DFT results

With r²SCAN, we obtain for Sr4PdPt (No. 141) a K0 of 33 GPa.

Calculations on TiTaO4 (No. 65) with r2SCAN+U yield an abs(CQ) for Ta of 1892 MHz and a highest-frequency Ta NQR line of 392 MHz.

With r²SCAN, we obtain for Ca2Pt4AlSi3 (No. 115) an unscreened Drude ħω_p of 4.56 eV, a lowest principal unscreened plasma frequency of 2.74 eV, a position of the lowest plasmon resonance of 17.53 eV, a plasmonic quality factor −ε1/ε2 at 633 nm of 0.84, a percentage of solar radiation absorbed by an opaque slab of 34 % and a luminous transmittance of a 10 nm thick film of 39 %.

Calculations on Sr3V2O8 (No. 5) (+1.6% (001) biaxial strain, out-of-plane dimension fixed) with PBEsol yield a calculated band gap of 3.6 eV. Experiment gives unstrained Sr3V2O8 (R-3m) a band gap of 3.75 eV (powder, UV-vis diffuse reflectance).

Calculations on Lu2Mo3O12 (No. 15) with r²SCAN (remark: without LO-TO splitting) yield an ω_max(Γ) of 928 cm-1.

Calculations on SrMg4Sn2 (No. 136) with r²SCAN yield a K0 of 42 GPa.

With r²SCAN, we obtain for Na3AgIn2 (Fd-3m) a perceptual lightness L* of 81, an a* of 7, a CIELAB b* of -1 and a CIE 1976 a,b chroma of 7.

Calculations on Y4Bi3Sb (No. 13) with r2SCAN+rVV10 yield an average Bader volume per Y atom of 17.3 Å³, an average Bader volume per Bi atom of 44.4 Å³ and an average Bader volume per Sb atom of 43.4 Å³.

Calculations on KLaSiSe4 (No. 4) with r²SCAN (remark: signs depend on the cell's orientation) yield a nonlinear optical coefficient d22 of 5.48 pm/V, a nonlinear optical coefficient d16 of -3.25 pm/V, a nonlinear optical coefficient d23 of -2.23 pm/V and a nonlinear optical coefficient d14 of 0.25 pm/V.

With G0W0 with spin-orbit coupling, we obtain for Mg2GeSiN4 (No. 31) a calculated band gap of 4.5 eV.

With r²SCAN, we obtain for CaGeO3 (No. 15) a mean atomic volume of 13 Å³/atom. Experimentally, CaGeO3 (Pnma) has a volume of 10.32 Å³/atom (diffraction).

Calculations on HfZrMnCu (F-43m) with r²SCAN yield a calculated band gap of 0.0 eV.